CaCuGa2Si (Imm2) / DFT-r2SCAN / electron-phonon resistivity at 300 K 15.9 μΩ·cm
rock-salt SnAs (Fm-3m) / DFT-r2SCAN / electron-phonon resistivity at 300 K 9.4 μΩ·cm [experiment: resistivity 50 μΩ cm (298 K)]
ScMo (P4/nmm) / DFT-r2SCAN / electron-phonon resistivity at 300 K 19.0 μΩ·cm
PtAl (P3m1) / DFT-PBEsol / electron-phonon resistivity at 300 K 18.0 μΩ·cm [experiment: PtAl (cubic chiral B20 (FeSi type), P213): resistivity 51 μΩ cm (single crystal, 300 K, electrical transport)]
TiNiAs (Pnma) / DFT-r2SCAN / electron-phonon resistivity at 300 K 99.0 μΩ·cm
Mo3Rh2Pt (P4/mmm) / DFT-PBEsol / electron-phonon resistivity at 300 K 11.2 μΩ·cm
ZnSc2In (Pmmm) / DFT-PBEsol / electron-phonon resistivity at 300 K 27.1 μΩ·cm
YHg (Pm-3m) / DFT-r2SCAN / electron-phonon resistivity at 300 K 32.1 μΩ·cm
NiGaSn (F-43m) / DFT-r2SCAN / electron-phonon resistivity at 300 K 7.1 μΩ·cm
Sc3Os3Ge2Si (P-62m) / DFT-PBEsol / electron-phonon resistivity at 300 K 109.7 μΩ·cm
LaIr2Al2 (I4/mmm) / DFT-r2SCAN / electron-phonon resistivity at 300 K 20.8 μΩ·cm
TiVW2N2 (Imm2) / DFT-r2SCAN / electron-phonon resistivity at 300 K 26.7 μΩ·cm